CrB-type VB (Cmcm): theory against experiment

Volume. Calculations give 8.98 Å³/atom with rSCAN, 8.911 Å³/atom with SCAN+rVV10, 8.805 Å³/atom with HSE06 hybrid DFT, 8.83 Å³/atom with r2SCAN+D3(BJ), 9.07 Å³/atom with DFT (PBE), 9.014 Å³/atom with r2SCAN-L, 8.924 Å³/atom with mBEEF, 8.661 Å³/atom with DFT-LDA, 8.97 Å³/atom with r2SCAN meta-GGA, 9.378 Å³/atom with BLYP, 9.116 Å³/atom with optB88-vdW, 8.852 Å³/atom with DFT (PBEsol), 9.114 Å³/atom with PET-OMat-S (machine-learned potential) and 8.966 Å³/atom with vdW-DF3-opt2. In the lab it is 9.16 Å³/atom (295 K, diffraction) and 9.43 Å³/atom (diffraction).

Resistivity at 300 K. Calculations give 10.06 μΩ cm with phonons alone in r2SCAN, at 300 K, 10.06 μΩ cm with r2SCAN meta-GGA and 9.089 μΩ cm with DFT (PBEsol). Measurements give 35 μΩ cm (293 K).

Formation energy. Calculations give -0.905 eV/atom with PET-OMAD-S (machine-learned potential), -0.891 eV/atom with SCAN+rVV10, -0.82 eV/atom with MACE-MPA-0 (machine-learned potential), -0.865 eV/atom with SevenNet-0 (machine-learned potential), -0.845 eV/atom with RPA@r2SCAN, -0.906 eV/atom with DFT (PBEsol), -0.905 eV/atom with DFT-LDA, -0.916 eV/atom with PET-MAD-S 1.6 (machine-learned potential), -0.917 eV/atom with r2SCAN meta-GGA, -0.84 eV/atom with PET-OMat-S (machine-learned potential), -0.931 eV/atom with r2SCAN+rVV10, -1.003 eV/atom with HSE06 hybrid DFT, -0.858 eV/atom with DFT (PBE) and -0.872 eV/atom with vdW-DF3-opt2. Measurements give -138.49 kJ/mol, or -0.71768 eV/atom (formation enthalpy, 298 K) and -33.1 kcal/mol, or -0.718 eV/atom (formation enthalpy, 298 K).

Entropy at 300 K. Calculations give 23.44 J/(K mol VB) with DFT (PBEsol) and 23.46 J/(K mol VB) with r2SCAN meta-GGA. Experiment gives 28 J/(mol K) (standard entropy, 298 K) and 29.29 J/(mol K) (standard entropy, 298 K).

Melting point. Calculations give 2983 K with r2SCAN meta-GGA. Measurements give 2570 °C, or 2843 K and 2824 K.

Band gap. Calculations give 0.00 eV with revPBE, 0.00 eV with optB88-vdW, 0.00 eV with DFT (PBEsol), 0.00 eV with PBEsol+DMFT, 0.00 eV with AM05, 0.00 eV with HSE06 hybrid DFT, 0.00 eV with r2SCAN-L, 0.00 eV with MGGAC, 0.00 eV with DFT (PBE), 0.00 eV with LAK, 0.00 eV with LDA (VWN), 0.00 eV with DFT-LDA, 0.00 eV with r2SCAN meta-GGA and 0.00 eV with BEEF-vdW. Experiment gives 0 eV (metallic, no gap).

Density. Calculations give 5.792 g/cm³ with DFT (PBEsol), 5.74 g/cm³ with r2SCAN+rVV10, 5.65 g/cm³ with DFT (PBE) and 5.72 g/cm³ with r2SCAN meta-GGA. Experiment gives 5.6 g/cm³ (specific gravity), 5.44 g/cm³ (CrB type, pycnometry) and 5.62 g/cm³ (X-ray density).

Heat capacity at 300 K. Calculations give 33.32 J/(K mol VB) with r2SCAN meta-GGA and 33.3 J/(K mol VB) with DFT (PBEsol). In the lab it is 36.02 J/(mol K) (heat capacity, 298 K).